Simulation summary

- RuNb2H2 in I4/mmm, temperature: 300: self-consistent phonons (a learned potential corrected by PBEsol, on DFT's structure as the potential relaxed it when warm) lowest static frequency in the superlattice at 300 K by SCPH in a potential corrected to PBEsol 21 cm⁻¹, static frequency of the softest mode that doubles the cell at 300 K by SCPH in a potential corrected to PBEsol 58 cm⁻¹, static frequency of the lowest optical mode at Γ at 300 K by SCPH in a potential corrected to PBEsol 130 cm⁻¹, anharmonicity σ at 300 K by SCPH in a potential corrected to PBEsol 0.47, volume at 300 K by SCPH in a potential corrected to PBEsol 10.64 Å³ per atom, vibrational free energy at 300 K by SCPH in a potential corrected to PBEsol 47.8 meV per atom
- IrSbS in Pmn21, temperature: 300: self-consistent phonons (a learned potential corrected by PBEsol, on DFT's structure as the potential relaxed it when warm) lowest static frequency in the superlattice at 300 K by SCPH in a potential corrected to PBEsol 51 cm⁻¹, static frequency of the softest mode that doubles the cell at 300 K by SCPH in a potential corrected to PBEsol 63 cm⁻¹, static frequency of the lowest optical mode at Γ at 300 K by SCPH in a potential corrected to PBEsol 91 cm⁻¹, anharmonicity σ at 300 K by SCPH in a potential corrected to PBEsol 0.15, volume at 300 K by SCPH in a potential corrected to PBEsol 19.10 Å³ per atom, vibrational free energy at 300 K by SCPH in a potential corrected to PBEsol -4.0 meV per atom; vs observed: IrSbS (Pca21): volume = 18.23 Å³/atom (diffraction)
- Tl2CdSnTe4 in I-42m, temperature: 300: self-consistent phonons (a learned potential corrected by PBEsol, on DFT's structure as the potential relaxed it when warm) lowest static frequency in the superlattice at 300 K by SCPH in a potential corrected to PBEsol 17 cm⁻¹, static frequency of the softest mode that doubles the cell at 300 K by SCPH in a potential corrected to PBEsol 19 cm⁻¹, static frequency of the lowest optical mode at Γ at 300 K by SCPH in a potential corrected to PBEsol 26 cm⁻¹, static frequency of the lowest optical mode at Γ, if it's polar, at 300 K by SCPH in a potential corrected to PBEsol 26 cm⁻¹, anharmonicity σ at 300 K by SCPH as relaxed by a learned potential corrected to PBEsol 0.31, volume at 300 K by SCPH in a potential corrected to PBEsol 31.98 Å³ per atom; vs observed: volume = 32.02 Å³/atom (175 K, diffraction)